Computed values

We ran r²SCAN + spin-orbit coupling on electron carriers in triclinic RhBi2 (space group P-1) (remark: The undoped crystal's own electrons and holes change the coefficient by 10 μV/K or more up to 10²⁰ per cm³ at 300 K, up to 10²¹ at 600 K and up to 10²¹ at 900 K, and the second set's often at heavier doping and lower temperature too. Those values, of which some even have their sign reversed, hang on the overlap, and on giving electrons and holes the same relaxation time. HSE06 gives these bands no gap) and found that its Seebeck coefficient at 900 K and a carrier concentration of 1e+18 cm⁻³ is 4 uV/K, its Seebeck coefficient at 900 K and a carrier concentration of 1e+19 cm⁻³ is 4 uV/K, its Seebeck coefficient at 900 K and a carrier concentration of 1e+20 cm⁻³ is 0 uV/K and its Seebeck coefficient at 900 K and a carrier concentration of 1e+21 cm⁻³ is -25 uV/K.

We ran r²SCAN on NiCoCr4S8 (space group F-43m) and found that its distance to the convex hull is 2 meV/atom, its E_coh is 4.27 eV per atom and its volumetric mass density is 4.00 g/cm^3.

We ran vdW-DF-cx on Co2Ni2InSnSb2 (space group Pmm2) and found that its E_f is -0.04 eV per atom.

When tetragonal Ir2CoAl3 (space group P4/mmm) is calculated with r²SCAN, the density of states N(E) averaged over approximately EF ± 0.2 eV is 0.181 states/eV per atom, the degree of spin polarisation around EF is 36.35 %, the G_VRH is 136.1 GPa, the Hill Young's modulus EH is 340.7 GPa, the c11 is 398.8 GPa and the c12 is 143.0 GPa.

When Cs2PtC2(10-10) [P-3m1]/NaLuS2(10-11) [R-3m] is calculated with r²SCAN+rVV10 with HSE06 band edges, the valence band offset Ev(Cs2PtC2) − Ev(NaLuS2) is 2.60 eV and the conduction band offset Ec(Cs2PtC2) − Ec(NaLuS2) is 0.86 eV.

We ran r²SCAN on orthorhombic ZrPdGe (space group Pnma) and found that its elastic shear modulus is 83 GPa and its Young's modulus is 212 GPa.

When rhombohedral In4GaP5 (space group R-3m) (in the unit cell of In4GaAs5) is calculated with HSE06, the computed band gap is 0.00 eV. As measured, unstrained Ga0.2In0.8P (alloy, F-43m) has a band gap of 1.54 eV (single crystal, 300 K, direct, absorption).

We ran r²SCAN on triclinic AgCu2RuF8 (space group P-1) and found that its single-crystal elastic constant C11 is 63.1 GPa, its single-crystal elastic constant C12 is 45.5 GPa, its single-crystal elastic constant C13 is 40.4 GPa, its single-crystal elastic constant C22 is 67.9 GPa, its single-crystal elastic constant C23 is 47.2 GPa and its single-crystal elastic constant C33 is 91.5 GPa.

When triclinic C19H18N2 (space group P-1) is calculated with HSE06, the computed direct gap Eg^dir is 3.23 eV and the bandgap calculated with spin–orbit coupling (SOC) is 3.22 eV.

We ran r²SCAN+rVV10 with HSE06 band edges on Pd3B(010) [Pnma]/Sr2Sn(100) [Pnma] (remark: this method failed a lab check: a barrier's change between two metals on one substrate) and found that its Schottky barrier height for electrons is 0.351 eV and its Schottky barrier height for holes is 0.176 eV.

We ran r²SCAN on C2CuN2S2 (space group P21/c) and found that its computed band gap is 0.64 eV. When C2CuN2S2 (triclinic chain structure, P-1) is measured, the band gap is 1.3 eV (powder, diffuse reflectance).

When substitutional Ti on the Al site in theta-Al2O3 (Wyckoff position 4i (0.34, 0, 0.18)) is calculated with r²SCAN with HSE06 band edges, the unpaired electron number in the q = +1 state is 0.00, the unpaired electron number in the q = 0 state is 1 and the unpaired electron number in the q = -1 state is 2.

We ran r²SCAN + spin-orbit coupling on positive charge carriers (holes) in cubic Zn3Sb4O6F6 (space group I-43m) and found that its Seebeck coefficient at 300 K and a carrier concentration of 1e+18 cm⁻³ is 728 uV/K, its Seebeck coefficient at 300 K and a carrier concentration of 1e+19 cm⁻³ is 530 uV/K, its Seebeck coefficient at 300 K and a carrier concentration of 1e+20 cm⁻³ is 331 uV/K and its Seebeck coefficient at 300 K and a carrier concentration of 1e+21 cm⁻³ is 135 uV/K.

When cubic ZrRhBi (space group F-43m) ((001)-plane biaxial strain: -2%) is calculated with r²SCAN, the computed band gap is 1.09 eV.

When orthorhombic Pr3NS3 (space group Pnma) is calculated with r²SCAN, the E_f is -2.18 eV per atom.

When monoclinic CuFeO3 (space group C2/m) is calculated with r²SCAN+U, the compression modulus is 51 GPa.

We ran r²SCAN on hexagonal Sc7Ni3 (space group P6_3mc) and found that its maximum local magnetic moment is 0.27 μB, its magnetisation μ0M is 0.15 T, its absolute DOS spin polarization at EF is 27 % and its ferromagnetic stabilization energy relative to the lowest competing magnetic order is 14 meV per magnetic atom.

We ran r²SCAN on tetragonal MnPt5Zn2 (space group I4/mmm) and found that its plasma energy is 3.98 eV, its RMS Fermi velocity is 3.78 ×10⁵ m/s, its ρ0 × λ is 14.3 ×10⁻¹⁶ Ω m², its ωp,min is 3.25 eV, its Drude plasma energy (maximum over directions) is 4.30 eV and its ρλ product along the best axis is 12.0 ×10⁻¹⁶ Ω m².

We ran r²SCAN on tetragonal FeNiPtCu (space group I-4m2) and found that its main component Vzz of the EFG tensor at Fe is -1.25 ×10²¹ V/m², its electric field gradient asymmetry η at the iron nucleus is 0.00, its main component Vzz of the EFG tensor at Ni is 0.10 ×10²¹ V/m², its electric field gradient asymmetry η at the nickel nucleus is 0.00, its absolute value of eQV_zz/h at the nickel nucleus is 0.408 MHz and its highest pure quadrupole resonance frequency of nickel is 0.204 MHz.

When trigonal TaBS (space group P-3m1) is calculated with HSE06, the computed band gap is 0.00 eV.

When substitutional Zr on the Ti site in glassy TiO2 is calculated with HSE06 (remark: this method failed its lab check; a learned potential made the glass; the carrier often lies away from the defect), the standard deviation over sites of the 0/-1 transition level above the valence band edge is 0.11 eV.

When trigonal Sr3Pd2Pt2Ga4 (space group P-3m1) is calculated with r²SCAN, the volume per atom is 23.5 Å3/atom.

When rhombohedral LuBi3O6 (space group R-3) is calculated with r²SCAN shifted to the HSE06 gap + spin-orbit coupling, the RI at 589 nm (polarization ⊥ c) is 2.50 and the n (E ∥ c, λ = 589 nm) is 2.36.

We ran r²SCAN on monoclinic Hf2O(AsO4)2 (space group C2/m) and found that its volume per atom is 14.0 Å3/atom.